Simulation summary

PBEsol0 gives LaTeO in I4/mmm a theoretical energy band gap of 1.87 eV.
DFT-HSE06 predicts that lithium tantalum ruthenium germanide (LiTaRuGe) in F-43m, no. 216 has a theoretical energy band gap of 1.29 eV.
r2SCAN+U predicts that LiFeCr4O8 in F-43m has a theoretical energy band gap of 1.65 eV.
DFT-HSE06 predicts that cesium aluminum telluride (CsAlTe2) in C2/c, no. 15 has a theoretical energy band gap of 2.79 eV.
DFT-r2SCAN gives SrAl2Ge2 in P-3m1 a theoretical energy band gap of 0.00 eV.
DFT-HSE06 predicts that RbNaPuCl6 in P-31c has a theoretical energy band gap of 2.96 eV.
DFT-HSE06 predicts that CaMg in Cmmm has a theoretical energy band gap of 0.00 eV.
DD-r2SCANH with spin-orbit coupling predicts that indium(II) oxide in I4/mmm, no. 139 has a theoretical energy band gap of 2.26 eV.
DFT-r2SCAN predicts that Y2S2Se in Immm (+2.25% shear strain between [010] and [100]) has a theoretical energy band gap of 2.26 eV.
DFT-HSE06 gives cesium cerium iron sulfide (CsCeFeS3) in P21/m, no. 11 a theoretical energy band gap of 2.34 eV.
DD-r2SCANH with spin-orbit coupling predicts that gallium aluminum telluride (GaAlTe2) in P63mc, no. 186 has a theoretical energy band gap of 1.48 eV.
DFT-r2SCAN predicts that the La-Au-Zn compound La8Au2Zn in C2/m, no. 12 has a theoretical energy band gap of 0.00 eV.
DFT-HSE06 gives barium iridium trioxide in P63mc, no. 186 a theoretical energy band gap of 0.00 eV. Experimentally, BaIrO3 (9R, C2/m) has an optical gap of 0.15 eV (single crystal, approximate, gap opening below the 180 K magnetic transition).
DFT-HSE06 gives copper magnesium tungsten oxide (CuMg2WO6) in P21/c, no. 14 a theoretical energy band gap of 3.44 eV.
DFT-HSE06 predicts that monoclinic Cu2SiS3 in Cc has a theoretical energy band gap of 2.53 eV. Experimentally, it has a band gap of 2.56 eV (powder).
DFT (LDA) gives O7SZn8 in P3m1, no. 156 a theoretical energy band gap of 0.64 eV.
DFT-PBEsol predicts that lanthanum palladium arsenide (LaPd6As) in P4/mmm, no. 123 has a theoretical energy band gap of 0.00 eV.
DFT-r2SCAN predicts that the Ba-Mg-Al compound Ba2MgAl7 in P-4m2, no. 115 has a theoretical energy band gap of 0.00 eV.
DFT-r2SCAN predicts that Sc2SnP in Cmcm has a theoretical energy band gap of 0.00 eV.
DFT-HSE06 gives barium strontium arsenide (BaSrAs6) in Cm, no. 8 a theoretical energy band gap of 0.00 eV.
DFT-HSE06 gives barium palladium oxide (BaPdO2) in Cmcm, no. 63 a theoretical energy band gap of 3.40 eV.
DFT-r2SCAN gives the Ta-Ni-Ru-Cu compound TaNiRuCu in Pmmm, no. 47 a theoretical energy band gap of 0.00 eV.
r2SCAN+rVV10 predicts that Hg3I3P in Pm, no. 6 has a theoretical energy band gap of 1.13 eV.
DFT-HSE06 gives m-hafnium(IV) oxide (under uniaxial strain of +1% in the [001] direction) a theoretical energy band gap of 5.68 eV. When unstrained HfO2 (monoclinic, P21/c) is measured, the band gap is 5.8 eV.
DFT-HSE06 gives bismuth(III) bromide in R-3c, no. 167 a theoretical energy band gap of 2.37 eV.
DFT-r2SCAN gives tungsten nickel antimonide (WNi9Sb2) in P4/mmm, no. 123 a theoretical energy band gap of 0.00 eV.
DFT-HSE06 predicts that Ba8CaO24Sr3W4 in P-1, no. 2 has a theoretical energy band gap of 4.36 eV.
DFT-HSE06 predicts that Co3(AsO4)2 in P21/c has a theoretical energy band gap of 3.56 eV.
HSE06+D3(BJ) gives Hf2S5Se3Ta2 in P3m1, no. 156 (at p = 6 GPa) a theoretical energy band gap of 0.00 eV.
DFT-HSE06 predicts that CsRb2Sn2F7 in C2/m has a theoretical energy band gap of 4.18 eV.
DFT-HSE06 gives AsCuPdSe2 in Cmc21, no. 36 a theoretical energy band gap of 0.00 eV.
DFT-r2SCAN predicts that scandium aluminum nitride (Sc4AlN5) in Pmn21, no. 31 has a theoretical energy band gap of 0.45 eV.